Simulation summary

At the HSE06 with spin–orbit coupling level, n-type carriers in tetragonal ordered Hf₀.₅Ti₀.₅O₂ (I-4m2) shows a S (600 K, doping 1e+18 cm⁻³) of -636 uV/K, a S (600 K, doping 1e+19 cm⁻³) of -438 uV/K, a S (600 K, doping 1e+20 cm⁻³) of -243 uV/K and a S (600 K, doping 1e+21 cm⁻³) of -69 uV/K.
At the r2SCAN with spin–orbit coupling level, trigonal PtNa₂C₂ (P-3m1) (remark: The undoped crystal's own electrons and holes change the coefficient by 10 μV/K or more up to 10¹⁹ per cm³ at 300 K, up to 10²⁰ at 600 K and up to 10²⁰ at 900 K, and the second set's often at heavier doping and lower temperature too. Those values, of which some even have their sign reversed, hang on the gap, and on giving electrons and holes the same relaxation time. r2SCAN usually makes a gap too narrow. HSE06 gives these bands a gap of 0.62 eV) shows a S (undoped, 300 K) of -156 uV/K, a S (undoped, 600 K) of -68 uV/K and a S (undoped, 900 K) of -42 uV/K.
According to r²SCAN, tetragonal Ga₄Zn₃IrCa₂ (P-4m2) has a ⟨q_Bader⟩(Ca) of 1.41 e, a ⟨q_Bader⟩(Ir) of -1.28 e, a ⟨q_Bader⟩(Zn) of -0.25 e and a ⟨q_Bader⟩(Ga) of -0.19 e.
At the optB88-vdW level, GaSb shows a G_iso of 28.4 GPa, a polycrystalline Young's modulus E of 70.4 GPa, an aggregate Poisson's ratio of 0.239, an elastic stiffness constant C11 of 71.4 GPa, an elastic stiffness constant C12 of 31.8 GPa and an elastic stiffness constant C13 of 31.8 GPa. Experiment gives GaSb (F-43m) a shear modulus of 34.2 GPa (isotropic average of measured elastic constants), a Young's modulus of 76 GPa (cubic, 298 K), a Poisson's ratio of 0.3 (sphalerite), a C11 of 88.3 GPa (zincblende, 300 K) and a C12 of 40.3 GPa (cubic).
According to r²SCAN, rhombohedral RhYBa₃O₆ (R-3c) (temperature: 300 K) has a single-grain lattice thermal conductivity κl (a axis, 100 nm grain) of 3.0 W/m-K, an intragranular κ_lat along the b axis (grain size 100 nm) of 3.0 W/m-K and a single-grain lattice thermal conductivity κl (c axis, 100 nm grain) of 6.4 W/m-K.
According to r²SCAN, rutile RuO₂ has a Vzz(Ru) of 9.30 ×10²¹ V/m², a Ru quadrupolar asymmetry parameter ηQ of 0.80, a Ru quadrupolar coupling constant CQ (absolute value) of 103 MHz, a frequency of the uppermost Ru NQR line of 28.3 MHz, a Vzz(O) of -4.53 ×10²¹ V/m² and an O quadrupolar asymmetry parameter ηQ of 0.37.
According to HSE06 with spin–orbit coupling, the interface of Ga0.5Al0.5As with GaSb0.125As0.875 grown on GaSb0.125As0.875(001) has a conduction band offset ΔEc (positive if lower in Ga0.5Al0.5As) of -0.463 eV, a valence band offset ΔEv (positive if lower in GaSb0.125As0.875) of -0.424 eV, a calculated Eg(Al₀.₅Ga₀.₅As) of 1.88 eV and a calculated Eg(GaAs₀.₈₇₅Sb₀.₁₂₅) of 0.993 eV.
According to r²SCAN, cubic Co₄FeSc (F-43m) has a mean atomic volume of 12.6 A^3/atom.
According to r2SCAN with spin–orbit coupling, monoclinic CuPdNi₄ (C2/m) has a magnetic polarization J (spin only) of 0.52 T.
According to r²SCAN, triclinic Al₂Ag₁₃ (P-1) has a mean atoms-in-molecules (AIM) basin volume for Ag of 17.7 Å3 and a mean atoms-in-molecules (AIM) basin volume for Al of 12.0 Å3.
At the r²SCAN level, tetragonal Pd₃RhLa₂Ge₄ (P-4m2) shows a DOS at the Fermi level of 0.55 per eV per atom.
At the r2SCAN+rVV10 level, a CaTiO₃(010)/Ba₃GeO(010) junction shows a work of separation (WoS) of 1.54 J/m2, a shortest interfacial contact distance of 1.81 angstrom and an interface dipole (ID) of 2.08 eV.
According to r²SCAN, monoclinic Al₄Ca₅ (C2/m) has a DOS at the Fermi level of 0.61 per eV per atom.
At the r²SCAN level, orthorhombic RuCs₂Cl₂F₄ (Fmmm) shows a convex hull distance ΔE_hull of 9 meV/atom, a cohesive energy Ec of 3.78 eV/atom and a density ρ of 4.07 g/cc.
At the r²SCAN level, a (110) slab of tetragonal Au₂BaO₄ (I4₁/a) (top layer a half-occupied layer of Au, then O) shows a mean tensile surface stress (τ11 + τ22)/2 of 0.9 N/m.
According to r2SCAN+rVV10, NaLiTe (Pnma) has a B/G of 1.54, a longitudinal wave speed cL of 3.72 km s⁻¹, a speed of sound (transverse waves) of 2.20 km s⁻¹, a Debye sound velocity vD of 2.43 km s⁻¹, a Debye temperature θD of 251 K and a minimal lattice thermal conductivity (k_min) of 0.54 W/m-K.